{"compound": "HfPt5Al2 (112) surface", "space_group": "I4/mmm", "method": "r2SCAN meta-GGA", "E_surf [J m-2]": 1.9}
{"compound": "NaCa2TiCl8", "space_group": "P2/m", "method": "r2SCAN+U+rVV10", "hole effective mass at 5° from [10−1] [m_0]": 50}
{"compound": "CuAsF5", "space_group": "Cc", "method": "r2SCAN+rVV10", "crystallographic density Dx [g cm⁻³]": 4.21, "formation energy with respect to competing phases [meV/atom]": 74, "atomization energy per atom [eV/atom]": 3.69}
{"compound": "H4SnNBr3", "space_group": "R3", "method": "PBEsol+D3(BJ)", "remark": "doubtful: it relaxed to a cell whose proportions differ from the given one's by over 8%", "calculated E_gap [eV]": 0.9}
{"compound": "CaNb2In4", "space_group": "I4/mmm", "method": "PET-OMat-S (machine-learned potential)", "Hill shear modulus [GPa]": 43.11, "polycrystalline Young's modulus (Hill) [GPa]": 109.0, "stiffness matrix element C11 [GPa]": 122.4, "stiffness matrix element C12 [GPa]": 69.37, "stiffness matrix element C13 [GPa]": 40.36, "stiffness matrix element C33 [GPa]": 148.2}
{"compound": "Zr3O3N2", "space_group": "Cmcm", "system": "Ni_i", "method": "r2SCAN, against HSE06's band edges", "depth of the donor charge transition level from the CBM [eV]": 1.14, "defect acceptor level above the valence band edge [eV]": 3.48, "deepest defect energy level (above the VBM or below the CBM, whichever is closer) [eV]": 1.16}
{"compound": "Fm-3m Pt(100) on P-3m1 La2O2Se(01-11)", "method": "r2SCAN+rVV10", "remark": "this method failed a lab check: work of separation", "work per unit area to separate the interface into two free surfaces [J m-2]": 1.79}
{"compound": "W2TiCuAl8", "space_group": "P312", "method": "MACE-MPA-0 (machine-learned potential)", "formation energy from the elements [eV/atom]": -0.1}
{"compound": "YMgCu4", "space_group": "F-43m", "method": "r2SCAN meta-GGA", "Y root mean square displacement (1D RMSD) at 0 K [angstrom]": 0.040, "Mg root mean square displacement (1D RMSD) at 0 K [angstrom]": 0.058, "Cu root mean square displacement (1D RMSD) at 0 K [angstrom]": 0.045}
{"compound": "Cu2ZnSnSe2S2", "space_group": "Fmm2", "system": "C_i", "method": "the study of a defect (r2SCAN, against HSE06's band edges)", "defect formation energy at mid-gap under the most favorable growth conditions [eV]": 3.95, "energy to form the interstitial from its elemental reservoir at a mid-gap Fermi level [eV]": 3.95}
{"compound": "Ca3Y", "space_group": "R-3m", "method": "r2SCAN meta-GGA", "Y-site Vzz [×10²¹ V/m²]": 3.03, "η of the EFG at Y": 0.00}
{"compound": "Sr2Au3Si", "space_group": "R-3m", "method": "PET-OMat-S (machine-learned potential)", "stiffness matrix element C44 [GPa]": 14.21, "Poisson's ratio (Voigt–Reuss–Hill average)": 0.369, "isotropic aggregate VP [km/s]": 2.875, "transverse sound velocity vt of the polycrystalline aggregate [km/s]": 1.308, "Debye temperature from elastic constants [K]": 154.8}
{"compound": "Tl2MgS2", "space_group": "Ibam", "method": "r2SCAN+rVV10", "crystallographic density Dx [g cm⁻³]": 6.19, "formation energy with respect to competing phases [meV/atom]": 117, "atomization energy per atom [eV/atom]": 3.35}
{"compound": "In(110)/NbSi2(0001) interface, lattice match 4", "method": "r2SCAN+rVV10", "work per unit area to separate the interface into two free surfaces [J m-2]": 1.81, "shortest distance across the interface [angstrom]": 2.70, "V_CPD [eV]": 0.0292}
{"compound": "Y2P4O13", "space_group": "C2/c", "method": "r2SCAN meta-GGA", "volume [Å^3/atom]": 15, "observed": "Y2P4O13 (C2221): volume 13.56 Å³/atom (diffraction)"}
{"compound": "Sc2PtGe", "space_group": "P21/m", "method": "r2SCAN meta-GGA", "germanium 4p occupation number per atom": 3.4, "DOS-weighted average of E − EF over occupied Ge 4p states [eV]": -2.66}
{"compound": "NaSb", "space_group": "P21/c", "system": "on the r2SCAN+rVV10 structure", "method": "HSE06 hybrid DFT", "calculated E_gap [eV]": 0.9, "observed": "band gap 0.8 eV (monoclinic, approximate)"}
{"compound": "ScIr3Si7", "space_group": "R-3c", "system": "electron transport", "method": "HSE06 with spin–orbit coupling", "Seebeck coefficient at 600 K and a carrier concentration of 1e+18 cm⁻³ [μV/K]": -36, "Seebeck coefficient at 600 K and a carrier concentration of 1e+19 cm⁻³ [μV/K]": -50, "Seebeck coefficient at 600 K and a carrier concentration of 1e+20 cm⁻³ [μV/K]": -128, "Seebeck coefficient at 600 K and a carrier concentration of 1e+21 cm⁻³ [μV/K]": -79}
{"compound": "NbRh2Au", "space_group": "Pmmn", "method": "r2SCAN meta-GGA", "Im ε_inter at ħω = 0.5 eV": 51, "Im ε_inter at ħω = 0.75 eV": 59, "Im ε_inter at ħω = 1 eV": 46, "Im ε_inter at ħω = 1.25 eV": 37, "Im ε_inter at ħω = 1.5 eV": 34, "Im ε_inter at ħω = 2 eV": 32}
{"compound": "Ag2GaSn", "space_group": "P4/mmm", "method": "r2SCAN meta-GGA", "Drude plasma energy ħΩ_p [eV]": 8.87, "root-mean-square Fermi velocity [×10⁵ m/s]": 13.9, "electrical resistivity times electron MFP [×10⁻¹⁶ Ω m²]": 8.99, "lowest plasma frequency ωp [eV]": 8.12, "maximum plasma frequency [eV]": 9.22, "ρλ along the most favorable axis [×10⁻¹⁶ Ω m²]": 8.30}
{"compound": "ScTaN2", "space_group": "P63/mmc", "method": "r2SCAN meta-GGA", "bulk-to-shear modulus ratio": 1.38, "longitudinal elastic wave velocity (vl) [km/s]": 7.64, "vt [km/s]": 4.64, "Debye-averaged speed of sound [km/s]": 5.12, "Debye temperature (ΘD) [K]": 692, "minimum lattice thermal conductivity κ_min [W/m-K]": 1.9}
{"compound": "LuPd2Si2", "space_group": "I4/mmm", "method": "r2SCAN meta-GGA", "electrical resistivity at 300 K [μΩ cm]": 15}
{"compound": "LaAg2", "space_group": "P6/mmm", "method": "r2SCAN meta-GGA", "real part of the relative permittivity at 633 nm": -7.9, "imaginary part of the relative permittivity at 633 nm": 8.4}
{"compound": "Nb3Mo2", "space_group": "I4/mmm", "method": "r2SCAN meta-GGA", "shear modulus [GPa]": 63.9, "Young's modulus [GPa]": 174, "Poisson ratio (ν)": 0.36, "crystallographic density Dx [g cm⁻³]": 9.23, "bulk modulus −V(∂P/∂V) [GPa]": 213, "AU": 1.4}